First-principles data

r²SCAN predicts that the Fe-Co compound FeCo2 in I4/mmm has a magnetization M of 2.19 μB per atom.
GGA-PBEsol gives Co2PtNi in Amm2 (-1.5% biaxial strain in the (100) plane) a magnetization M of 1.17 μB per atom.
r²SCAN predicts that the Mo-Cr-Fe compound Mo2CrFe3 in R-3m has a magnetization M of 0.00 μB per atom.
GAM predicts that Mn3Ir2PdNi6 in Pmm2 has a magnetization M of 1.12 μB per atom.
r²SCAN predicts that the Co-Sn-Ni compound CoSnNi6 in P4/mmm has a magnetization M of 0.57 μB per atom.
r²SCAN+U+rVV10 predicts that the potassium thallium copper chloride K2TlCu2Cl6 in C2/m has a magnetization M of 0.09 μB per atom.
HSE predicts that the Mo-Co compound MoCo in P4/mmm (in the unit cell of MoIr) has a magnetization M of 0.96 μB per atom.
r²SCAN+U gives CoTi2O10P2 in P2_1/c a magnetization M of 0.20 μB per atom.
r²SCAN+U predicts that Ti3NiZnMgO9 in P3 (remark: the magnetic order is undecided) has a magnetization M of 0.00 μB per atom.
GGA-PBEsol predicts that the manganese cobalt germanide Mn2CoGe in P4/mmm has a magnetization M of 1.29 μB per atom. As measured, Mn2CoGe (F-43m) has a saturation moment per atom of 0.7475 μB (polycrystal, 5 K, SQUID).
r²SCAN gives EuBaNaSi3O9 in P2_12_12_1 a magnetization M of 0.40 μB per atom.
optB86b-vdW predicts that ordered K1.5Na0.5Bi in P-3m1 has a magnetization M of 0.00 μB per atom.
r²SCAN predicts that the vanadium platinum nitride V2PtN in R-3m has a magnetization M of 0.00 μB per atom.
r²SCAN predicts that Li2Si3S in R3m has a magnetization M of 0.00 μB per atom.
r²SCAN gives the neptunium iridium phosphide NpIr2P2 in P4/nmm a magnetization M of 0.00 μB per atom.
r²SCAN gives the iron magnesium germanide FeMg6Ge2 in P-62m (-4.5% (11-20) biaxial strain) a magnetization M of 0.23 μB per atom.
r²SCAN gives the Ni-Au-Zn compound Ni2Au8Zn in C2/m a magnetization M of 0.00 μB per atom.
PBEsol+SOC predicts that the cerium cobalt iridium germanide CeCoIrGe2 in I-4m2 has a magnetization M of 0.05 μB per atom.
r²SCAN+D3(BJ) gives C2CuN2Se2 in C2/m a magnetization M of 0.10 μB per atom.
HSE gives the copper palladium oxide Cu4PdO5 in P4_2/m a magnetization M of 0.00 μB per atom.
HSEsol gives the lanthanum zinc antimonide LaZn3Sb3 in R-3 a magnetization M of 0.00 μB per atom.
r²SCAN predicts that the scandium cobalt phosphide Sc6CoP2 in P-62m has a magnetization M of 0.40 μB per atom.
HISS predicts that the Fe-Pd-Ni compound Fe2Pd3Ni3 in Pmmm has a magnetization M of 1.26 μB per atom.
r²SCAN+rVV10 gives the titanium sulfide TiS3 in P2_1/m a magnetization M of 0.00 μB per atom.
r²SCAN gives the Ta-Mn compound TaMn2 in Fd-3m a magnetization M of 0.00 μB per atom.
r²SCAN gives the thorium nitride Th6N5 in C2/m a magnetization M of 0.00 μB per atom.
GGA-PBEsol predicts that GaAl3Ru4V4Nb4 in P-43m has a magnetization M of 0.70 μB per atom.
r²SCAN gives the bismuth nickel selenide BiNiSe in P2_13 a magnetization M of 0.00 μB per atom.
r²SCAN+rVV10 predicts that Tl2Cu3AsF12 in R-3m has a magnetization M of 0.11 μB per atom.
r²SCAN+rVV10 gives the zinc aluminum tantalum sulfide ZnAl2TaS6 in R-3m a magnetization M of 0.03 μB per atom.
r²SCAN+rVV10 predicts that the copper titanium sulfide CuTiS2 in P-3 has a magnetization M of 0.06 μB per atom.
r²SCAN predicts that Ta2WO8 in Cm has a magnetization M of 0.00 μB per atom.